r2SCAN run on NaIr(SO₄)₂ in C2/m finished: energy above hull = 0.0 meV/atom, cohesive energy = 4.45 eV/atom, density = 4.61 g/cm³, formation energy with spin-orbit coupling = -1.390 eV/atom
r2SCAN+rVV10 run on hexagonal Nb₂AlC(101̄0)/cubic SrTe(100) (remark: this method failed a lab check: work of separation) finished: work of separation = 0.846 J/m²
r2SCAN+rVV10 run on Ca3Y4Se8 in C2/m finished: states at the Fermi level per eV per atom of its element (Ca 3d) = 0.18, states at the Fermi level per eV per atom of its element (Y 4d) = 0.64, states at the Fermi level per eV per atom of its element (Se 4p) = 0.041
r2SCAN+rVV10 run on Pr₂BiN in P4/nmm finished: states at the Fermi level = 0.13 per eV per atom
r2SCAN run on HfMo5 in Cmmm finished: permittivity at 633 nm (ε1) = -1.6, permittivity at 633 nm (ε2) = 29
r2SCAN run on CaLa₂PtAl₃Ge₂ in Amm2 finished: nearest neighbours (Pt–Al) = 2.69 Å, nearest neighbours (Al–Ge) = 2.85 Å, nearest neighbours (Ca–Pt) = 2.96 Å, nearest neighbours (La–Pt) = 3.04 Å
mBEEF run on SrMgZnGa2 in I-4m2, +0.75% biaxial strain in the (110) plane finished: density of states within about 0.2 eV of the Fermi level = 0.413 states/eV per atom, energy relative to the unstrained cell = -0.650 meV/atom, mean in-plane stress, positive in tension = 0.889 GPa
r2SCAN run on In₄Sn₅ in C2/m finished: elastic constant (C11) = 77.1 GPa, elastic constant (C12) = 63.3 GPa, elastic constant (C13) = -0.6 GPa, elastic constant (C22) = 78.6 GPa, elastic constant (C23) = 12.0 GPa, elastic constant (C33) = 120 GPa
r2SCAN+U run on Ca₃Fe₂Ge₃O₁₂ garnet finished: quadrupole coupling size (O) = 5.99 MHz, highest NQR line (O) = 1.76 MHz
r2SCAN + spin-orbit coupling run on CrO2F2 in P21/c, electrons (remark: The electrons are so heavy that they may hop rather than move in bands, which the calculation assumes) finished: Seebeck coefficient at 900 K (doping 1e+18 per cm³) = -876 μV/K, Seebeck coefficient at 900 K (doping 1e+19 per cm³) = -677 μV/K, Seebeck coefficient at 900 K (doping 1e+20 per cm³) = -479 μV/K, Seebeck coefficient at 900 K (doping 1e+21 per cm³) = -280 μV/K
r2SCAN+rVV10 run on UOBr₂ in Cm finished: electrons per atom (filled shells, U 6d) = 1.6, band centre from the valence band top (filled shells, U 6d) = -4.44 eV, electrons per atom (filled shells, U 5f) = 2.8, band centre from the valence band top (filled shells, U 5f) = -1.05 eV, electrons per atom (filled shells, O 2p) = 4.6, band centre from the valence band top (filled shells, O 2p) = -4.34 eV
r2SCAN run on La2YRhO6 in P21/c finished: bulk modulus = 169 GPa
r2SCAN+rVV10 run on C16H14F3N3O3 in P-1 finished: energy above hull = 257 meV/atom, cohesive energy = 5.04 eV/atom, density = 1.77 g/cm³
HSE06 run on MgO in Fm3̄m, titanium incorporated on the magnesium sublattice neighboring nitrogen incorporated on the oxygen sublattice finished: net spin moment (charge +2) = 1 μB, net spin moment (charge +1) = 0 μB, net spin moment (charge 0) = 1 μB, net spin moment (charge -1) = 2 μB
r2SCAN run on V₃W₃Cr₂ in Immm finished: states at the Fermi level per eV per atom of its element (V 3d) = 0.64, states at the Fermi level per eV per atom of its element (W 5d) = 0.29, states at the Fermi level per eV per atom of its element (Cr 3d) = 0.49
PBEsol run on ordered AlP₀.₄As₀.₂Sb₀.₄ in R3m, on the lattice of Ga5P2AsSb2 finished: lowest optical phonon at the zone centre (negative if imaginary) = 37.88 cm⁻¹
PBEsol ΔSCF, scaled to measurement run on Cs2BaSrI6 in P21/c finished: estimated energy of Ce³⁺'s lowest 4f-5d absorption = 3.48 eV
r2SCAN run on MnFe₄Ga in P1̄ finished: volume = 12.5 Å³/atom
a dielectric-dependent hybrid + spin-orbit coupling run on β-Al1.5Ga0.5O3/β-Al0.25Ga1.75O3 on β-Al1.25Ga0.75O3(−201) (remark: this method failed a lab check: barrier for holes) finished: hole barrier from the first layer into the second = -0.381 eV
r2SCAN+U run on BaMnP₂O₇ in P1̄, (001) surface, top layer BaO, then PO₂ finished: surface energy = 0.69 J/m2
r2SCAN+rVV10 run on AgPdCl₆ in C2/c finished: electron mass (along b) = 3.8 m_e, electron mass (at 9° from [101]) = 19 m_e
HSE06 run on Si₃As₄ in P2₁/m finished: calculated band gap = 1.77 eV
r2SCAN run on BaAl₂Ge₂O₈ in P2₁/c finished: distance to the next valence band = 0.00 eV
HSE06 run on Ba₂GaBiSb in Pmmn finished: calculated band gap with spin-orbit coupling = 0.00 eV
r2SCAN run on Ba₃B₆O₁₁F₂ in P2₁ (remark: signs depend on the cell's orientation) finished: piezoelectric strain coefficient (d14) = 2.1 pC/N, piezoelectric strain coefficient (d16) = -5.2 pC/N, piezoelectric strain coefficient (d21) = 1.7 pC/N, piezoelectric strain coefficient (d22) = 0.9 pC/N, piezoelectric strain coefficient (d23) = -3.0 pC/N, piezoelectric strain coefficient (d25) = -1.2 pC/N
r2SCAN run on CuZrO₃ in Pnma finished: largest altermagnetic splitting = 0.13 eV, mean altermagnetic splitting = 0.022 eV, lead of the best altermagnetic order over the best other = 2.3 meV per magnetic atom
r2SCAN run on LiHoSe₂ in R3̄m finished: highest phonon frequency = 318 cm-1, highest longitudinal phonon frequency at gamma = 317 cm-1, mean phonon frequency = 139 cm-1, Debye temperature of the mean phonon frequency = 268 K, widest phonon gap = 0 cm-1, zero point energy = 25.9 meV/atom
PBEsol run on Ni₃Cu₂Al in C2/m finished: formation energy = -0.25 eV/atom
r2SCAN+U run on SrCaCuO₃ in Imm2 finished: volume = 13.5 Å³/atom
r2SCAN run on LiMgPS₄ in I4̄ finished: calculated least direct gap = 3.30 eV
r2SCAN+rVV10 run on trigonal SrZn₂P₂(0001)/cubic AlAs(111)A finished: work of separation = 1.23 J/m², shortest distance across = 2.51 Å, interface dipole = 0.07 eV
r2SCAN+rVV10 run on Ba₈AuBi₅ in I4̄ finished: formation energy = -1.15 eV/atom